First-principles data

| Compound | Space group | measured | Theory | Remark | Result |
|---|---|---|---|---|---|
| CeTiN2 | R-3m | - | DFT (r2SCAN) | - | density 7.39 g/cm³; energy above competing phases 106 meV/atom; cohesive energy 6.27 eV/atom; states at Fermi level 0.48 per eV per atom |
| C10H8Cl4O6Pb | No. 15 | - | r2SCAN+rVV10 | - | density 2.40 g/cm³ |
| amorphous As54Se34Te12 | - | - | a learned potential | - | density 4.545 g/cm³; number density 33.136 atoms/nm³; mean coordination 2.558 |
| Zr2CrTiMn2 | No. 63 | - | DFT-PBEsol | - | density 7.243 g/cm³; mean distance to the nearest neighbour 2.616 Å; lattice constant a 5.034 Å; lattice constant b 8.905 Å; lattice constant c 8.023 Å; mean distance from Mn to its 12 nearest neighbours 2.731 Å |
| LaNb3O9 | C2 | - | DFT (r2SCAN) | - | density 5.05 g/cm³ |
| V3C2 | No. 63 | - | DFT (r2SCAN) | - | density 6.06 g/cm³; energy above competing phases 27 meV/atom; cohesive energy 6.44 eV/atom; states at Fermi level 0.45 per eV per atom |
| RbGd(SO4)2·H2O | No. 14 | - | DFT (r2SCAN) | - | density 3.84 g/cm³ |
| ZrGe2 | Cmcm | - | DFT (r2SCAN) | - | density 7.17 g/cm³; cohesive energy 5.11 eV/atom; states at Fermi level 0.259 per eV per atom |
| ordered BiSeBr0.75Cl0.25 | No. 8 | - | r2SCAN+D3(BJ) | - | density 6.311 g/cm³; mean distance to the nearest neighbour 2.900 Å; lattice constant a 26.48 Å; lattice constant b 4.126 Å; lattice constant c 7.137 Å; β of the conventional cell 105.6 ° |
| B19 TiAu | - | a = 4.6, b = 2.93, c = 4.85 Å (powder, X-ray diffraction, on the paper's own axes) | DFT (r2SCAN) | - | density 12.06 g/cm³; mean distance to the nearest neighbour 2.831 Å; lattice constant a 4.607 Å; lattice constant b 2.962 Å; lattice constant c 4.941 Å; mean distance from Au to its 12 nearest neighbours 2.878 Å |
| cubic antiperovskite Mg3PN | - | - | DFT (r2SCAN) | - | density 2.74 g/cm³; energy above competing phases 14 meV/atom; cohesive energy 3.54 eV/atom |
| Tl5Cd8Te5F11 | No. 115 | - | r2SCAN+rVV10 | - | density 7.03 g/cm³; energy above competing phases 19 meV/atom; cohesive energy 3.12 eV/atom |
| amorphous 44.8ZnO·21.2In2O3·33.9SiO2 | - | - | r2SCAN+rVV10 | a learned potential made the glass | density 5.156 g/cm³; Young's modulus 91.628 GPa; mean coordination of the cations 4.638; mean bond length 1.972 Å; formation energy -2.114 eV/atom |
| amorphous 53.6La2O3·28.2Al2O3·18.2HfO2 | - | - | r2SCAN+rVV10 | a learned potential made the glass | density 5.738 g/cm³; Young's modulus 90.286 GPa; mean coordination of the cations 5.853; mean bond length 2.292 Å; formation energy -3.591 eV/atom |
| CaAuP | Cmcm | - | DFT-PBEsol | - | density 7.326 g/cm³; mean distance to the nearest neighbour 2.671 Å; mean distance from P to its 3 nearest neighbours 2.444 Å |
| MgNi4O8 | No. 166 | - | r2SCAN+U | - | density 4.76 g/cm³; energy above competing phases 55 meV/atom |